We ran PET-MAD-S 1.6 (machine-learned potential) on Zn4SiGe3N8 (space group #1) and found that its bulk modulus B is 185 GPa.
When TiAuAl (space group #216) is calculated with GGA-PBEsol, the bulk modulus B is 130 GPa.
When FeIr2Be (space group #225) is calculated with r²SCAN, the bulk modulus B is 267 GPa.
We ran r2SCAN+U on Bi2Ti2O7 (space group #19) and found that its bulk modulus B is 123 GPa.
When Fe2Ge3 (space group #54) is calculated with r²SCAN, the bulk modulus B is 108 GPa.
When Au6Zn8Sn (space group R-3) is calculated with r²SCAN, the bulk modulus B is 104 GPa.
We ran r²SCAN on MgZn2-type ErRe2 and found that its bulk modulus B is 222 GPa.
We ran r²SCAN on monoclinic HfO2 (space group P21/c) and found that its bulk modulus B is 207 GPa. As measured, it has a bulk modulus of 195 GPa (X-ray diffraction under pressure).
We ran r²SCAN on Ag2BiCuF8 (space group #2) and found that its bulk modulus B is 69 GPa.
When monoclinic CoAs2 is calculated with r²SCAN, the bulk modulus B is 142 GPa.
When SrNi2GeN (space group #63) is calculated with r²SCAN, the bulk modulus B is 112 GPa.
We ran r²SCAN on Pt6ZnSb (space group #225) and found that its bulk modulus B is 224 GPa.
When Gd5Sb3 (space group #193) is calculated with r2SCAN+rVV10, the bulk modulus B is 66 GPa.